YGa [Cmcm] by r2SCAN => volume 23.9 Å³ per atom; vs measured: volume = 23.79 Å³/atom (diffraction)
MnPd12Bi3 [P4/mmm] by r2SCAN => volume 16.6 Å³ per atom
PdPtH6 [R-3], -0.8% biaxial strain in the (10-10) plane by SevenNet-l3i5 (machine-learned potential) => volume 8.6 Å³ per atom
CeCrGe3 [P63/mmc] by r2SCAN => volume 19.2 Å³ per atom; vs measured: volume = 18.74 Å³/atom (295 K, diffraction)
Ag3Au2Sn [Fddd] by r2SCAN => volume 18.3 Å³ per atom
YTa2N4 [Cmcm] by r2SCAN => volume 11.7 Å³ per atom
Ca2Pd3As [R-3m] by r2SCAN => volume 18.8 Å³ per atom
CsAg [Fm-3m] by r2SCAN => volume 54.9 Å³ per atom
In2S [P63/mmc] by r2SCAN+rVV10 => volume 25.2 Å³ per atom
ordered In2.5Ga0.5S4 [I-4], under an applied pressure of 2 GPa by PET-OMAD-S (machine-learned potential) => volume 22.2 Å³ per atom
ordered Mg0.2Zn0.8O [P3m1] by HSE06 => volume 11.9 Å³ per atom
Ag3AlB8 [P6/mmm] by PBEsol => volume 9.8 Å³ per atom
Nd3SbTe3 [P213] by r2SCAN+rVV10 => volume 30.6 Å³ per atom
Sr2MnRuO6 [I4/m] by r2SCAN+U => volume 12.0 Å³ per atom
Pb3CdSe4 [I4/mmm] by MACE-MPA-0 (machine-learned potential) => volume 28.6 Å³ per atom
Ba8Sr2Mg2Al2OsTa2W3O30 [Immm] by r2SCAN+U => volume 12.9 Å³ per atom